Computed values

Formula  Symmetry  System  Theory  Result  lab value
PbIBr  Pnma  -  r2SCAN+rVV10  heat of formation -0.9 eV atom⁻¹  -
Ca impurity in Al$_{6}$Ga$_{30}$N$_{36}$  -  -  VASP (PBE+U)  defect level above the VBM 0.7997 eV; capture barrier for holes 0.0577 eV; log₁₀ C$_{p}$ -5.93 cm³/s; radiative capture coefficient for electrons 0.165 10⁻¹³ cm³/s  -
AgNCO  R3m  -  HSE06@PBE  computed minimum direct band gap 3.370 eV  -
NaCl-type SrS  -  +1.2% [111] uniaxial strain  LDA  V/N 26 Å^3/atom  unstrained SrS (Fm-3m): volume 27.26 Å³/atom (diffraction)